DFT results

Compound & Space group & System & measured & Method & Remark & Result \\
\hline
L12 ThRh₃(110)/half-Heusler NdPdBi(110) & - & - & - & r²SCAN+rVV10 with HSE06 band edges & this method failed a lab check: a barrier's change between two metals on one substrate; 4f levels left out & n-type Schottky barrier 0.364 eV; p-type Schottky barrier -0.151 eV \\
CaPtP & Pmc21 & - & - & r2SCAN meta-GGA & - & ρ_calc 7.47 g/cm³ \\
scheelite-type BaWO₄ & - & +1% isotropic strain within the (001) plane & unstrained BaWO4 (scheelite, I41/a): highest zone-centre phonon 926 cm⁻¹ (single crystal, 300 K, Raman scattering) & r2SCAN meta-GGA & without LO-TO splitting & highest optical phonon frequency at Γ 934 cm⁻¹ \\
C6H7Br4NTi & P21/c & - & - & r²SCAN+rVV10 & - & hull distance 131 meV/atom; E_coh 4.53 eV/atom; ρ_calc 2.69 g/cm³ \\
monoclinic RbTaO₃ & C2/m & rubidium self-interstitial (Rbᵢ) & - & r²SCAN with HSE06 band edges & further charges may be stable & number of unpaired electrons in the +1 charge state 0.00; number of unpaired electrons in the 0 charge state 1 \\
tetragonal LaY₂MgO & P4/mmm & - & - & r2SCAN meta-GGA & - & mean Bader atomic volume of lanthanum 29.6 Å^3; mean Bader atomic volume of yttrium 24.5 Å^3; mean Bader atomic volume of magnesium 28.3 Å^3; mean Bader atomic volume of oxygen 13.4 Å^3 \\
trigonal Cs₃Mg₂CdCl₉ & P3̄m1 & - & - & r²SCAN+rVV10 & - & effective mass of electrons in the (001) plane 0.38 m0; electron effective mass me* along the c direction 0.44 m0 \\
orthorhombic Zr₆Ta₃Ir₂Rh & Cmmm & - & - & GGA-PBEsol & - & heat of formation -0.39 eV/atom \\